[r²SCAN] MnB4 in Immm: bulk modulus = 285 GPa [experimental value: MnB4 (monoclinic, Peierls-distorted, P21/c): bulk modulus 254 GPa (synchrotron powder X-ray diffraction in diamond anvil cell)]
[r²SCAN] CsPt4O8 in R-3m: calculated whole band gap of the insulating spin = 2.12 eV
[r²SCAN] aluminum molybdenum oxide (Al2MoO6) in P42/mnm, #136: energy above hull = 60 meV/atom, cohesive energy = 6.03 eV/atom, density = 4.73 g/cm³
[BLYP] Zr-Ti-Mn-Co compound ZrTiMn2Co2 in Imm2, #44, superlattice, 1/1 stacking (remark: doubtful: it includes the strain energy of another functional's geometry): formation energy = -0.24 eV per atom
[r²SCAN] In2TiF6 in P-3m1, +2.4% uniaxial strain along [1-100]: energy relative to the unstrained cell = -0.380 meV/atom, uniaxial stress, positive in tension = -0.191 GPa
[Boltzmann transport at a constant relaxation time (r²SCAN's bands fitted to HSE06's, with spin-orbit coupling)] Cd4ZnTe5 in R3m: peak power factor with electrons at 600 K for 10 fs = 3.4 μW/(cm K²), peak power factor with electrons at 600 K for 10 fs along the best axis = 3.8 μW/(cm K²), peak power factor with holes at 600 K for 10 fs = 12.6 μW/(cm K²), peak power factor with holes at 600 K for 10 fs along the best axis = 14.1 μW/(cm K²), conductivity mass with 10²¹ holes per cm³ at 600 K = 0.85 mₑ, Seebeck coefficient with 10²¹ holes per cm³ at 600 K from the bands alone = 57.2 μV/K
[r²SCAN+rVV10] amorphous C:H (26 at.% H, 1.792 g/cm3) (remark: a learned potential made the glass): harmonic heat capacity (100 K) = 0.202 J/(g K), harmonic heat capacity (150 K) = 0.369 J/(g K), harmonic heat capacity (200 K) = 0.549 J/(g K), harmonic heat capacity (250 K) = 0.733 J/(g K), harmonic heat capacity (300 K) = 0.914 J/(g K), harmonic heat capacity (400 K) = 1.24 J/(g K)
[r²SCAN] niobium aluminum carbide (Nb5Al2C3) in R-3m, #166: volume = 13.9 Å³ per atom
[r²SCAN] Ca5MgIn6 in Immm: mean Bader charge (Ca) = 1.30 e, mean Bader charge (Mg) = 1.42 e, mean Bader charge (In) = -1.32 e
[r²SCAN+rVV10] Si (111) [Fd-3m] with a RbTmO2 (10-14) [R-3m] overlayer: shortest distance across = 1.73 Å
[r²SCAN] Sc3Cu3GeSi2 in P-62m, #189: superconducting temperature at other mu star (0.10) = 0.00 K, superconducting temperature at other mu star (0.16) = 0.00 K
[r²SCAN] Ti-Nb-Zn compound Ti6NbZn in P4/mmm, #123: elastic constant (C11) = 122 GPa, elastic constant (C12) = 90.7 GPa, elastic constant (C13) = 89.9 GPa, elastic constant (C33) = 138 GPa, elastic constant (C44) = 57.9 GPa, elastic constant (C66) = 36.4 GPa